GGA-PBEsol predicts that zirconium copper phosphide (Zr$_2$CuP$_2$) in P6$_3$/mmc, no. 194 has an atomic volume of 16.0 Å³/atom.
Stillinger-Weber (force field) gives HgZn$_5$Se$_3$Te$_3$ in P3m1, no. 156 an atomic volume of 26.2 Å³/atom.
Measurements on K2NiP2 (Cmcm) find a volume of 24.76 Å³/atom (diffraction). r²SCAN+rVV10 predicts that K2NiP2 in Cmcm has an atomic volume of 22.4 Å³/atom.
PET-OMAD-S (machine-learned potential) gives hafnium tantalum nitride (HfTaN$_2$) in P$\bar{6}$m2, no. 187 an atomic volume of 10.9 Å³/atom.
r²SCAN gives palladium cadmium arsenide (Pd$_2$CdAs) in Cmcm, no. 63 an atomic volume of 17.3 Å³/atom.
GGA-PBE predicts that ordered Na$_{0.5}$Li$_{1.5}$O in Pn$\bar{3}$m, no. 224 has an atomic volume of 10.2 Å³/atom.
r²SCAN predicts that La3Ir2PtGa3 in P-62m has an atomic volume of 21.1 Å³/atom.
r²SCAN+U predicts that potassium manganese vanadium bromide (K$_2$MnVBr$_6$) in P2$_1$/c, no. 14 has an atomic volume of 28.8 Å³/atom.
r²SCAN gives CaCu$_2$SiS$_4$ in I$\bar{4}$2m, no. 121 an atomic volume of 19.6 Å³/atom.
r²SCAN predicts that ordered PbSe$_{0.5}$Te$_{0.5}$ in Pm, no. 6 has an atomic volume of 32.3 Å³/atom.
r²SCAN gives V$_2$CH$_2$ in P$\bar{3}$m1, no. 164 an atomic volume of 7.3 Å³/atom.
r²SCAN gives YCuMgS3 in Cmcm an atomic volume of 18.1 Å³/atom.
Measurements on ZrB2 (P6/mmm) find a volume of 10.18 Å³/atom (diffraction). BLYP gives AlB2-type ZrB$_2$ an atomic volume of 10.7 Å³/atom.
In experiments on Si (Fd-3m) at ambient pressure, the volume is 20.02 Å³/atom (diffraction). SCC-DFTB (tight binding) predicts that hexagonal diamond Si in P63/mmc (at 4 GPa) has an atomic volume of 19.6 Å³/atom.
LDA predicts that AlB2-type NbB$_2$ in P6/mmm, no. 191 has an atomic volume of 8.9 Å³/atom.
GGA-PBEsol predicts that gold thallium arsenide (AuTlAs$_2$) in C2/m, no. 12 has an atomic volume of 23.1 Å³/atom.
r²SCAN+rVV10 predicts that gallium hafnium bromide (Ga$_2$HfBr$_6$) in P$\bar{3}$1m, no. 162 has an atomic volume of 32.6 Å³/atom.
r²SCAN predicts that vanadium molybdenum carbide (VMoC) in I$\bar{4}$m2, no. 119 has an atomic volume of 11.8 Å³/atom.
Experimentally, Na3BO3 (P21/c) has a volume of 12.18 Å³/atom (diffraction). GGA-PBEsol gives Na3BO3 in Imm2 an atomic volume of 12.5 Å³/atom.
LDA gives cubic ZrB an atomic volume of 14.0 Å³/atom.
GGA-PBEsol predicts that TiTaCu2 in Pmmm has an atomic volume of 14.1 Å³/atom.
GGA-PBE predicts that D022 NbAl3 in I4/mmm (-1% uniaxial strain along [110]) has an atomic volume of 15.9 Å³/atom.
r²SCAN gives yttrium copper germanide (YCuGe) in P6$_3$/mmc, no. 194 an atomic volume of 19.1 Å³/atom.
As measured, MgTiO3 (R-3) has a volume of 10.26 Å³/atom (diffraction). LDA predicts that geikielite (MgTiO$_3$) has an atomic volume of 9.9 Å³/atom.
r²SCAN predicts that potassium indium oxide (KInO$_2$) in R$\bar{3}$m, no. 166 has an atomic volume of 14.5 Å³/atom.
In the lab, unstrained MoP (P-6m2) shows a volume of 14.35 Å³/atom (diffraction). r²SCAN gives hexagonal MoP (+3% biaxial strain in the (10-10) plane) an atomic volume of 15.0 Å³/atom.
Measurements on NaSbS2 (P-1) find a volume of 23.95 Å³/atom (diffraction). HSE06 predicts that monoclinic NaSbS$_2$ has an atomic volume of 24.7 Å³/atom.
In the lab, LaCuSi (P63/mmc) shows a volume of 21.41 Å³/atom (diffraction). GGA-PBE predicts that lanthanum copper silicide (LaCuSi) in P6$_3$/mmc, no. 194 has an atomic volume of 21.8 Å³/atom.
r²SCAN+rVV10 gives lead lutetium selenide (PbLu$_2$Se$_4$) in C2/m, no. 12 an atomic volume of 28.5 Å³/atom.
In the lab, ZrOS (P213) shows a volume of 15.40 Å³/atom (diffraction). r²SCAN+rVV10 predicts that ZrOS in P3m1 has an atomic volume of 16.9 Å³/atom.
r²SCAN predicts that cesium cobalt sulfide (Cs$_3$CoS$_3$) in P6$_3$/m, no. 176 has an atomic volume of 41.1 Å³/atom.
In the lab, unstrained La2O3 (Ia-3) shows a volume of 18.62 Å³/atom (diffraction). PET-OMat-S (machine-learned potential) gives hexagonal La$_2$O$_3$ in P$\bar{3}$m1, no. 164 (-2.4% biaxial strain in the (0001) plane) an atomic volume of 16.3 Å³/atom.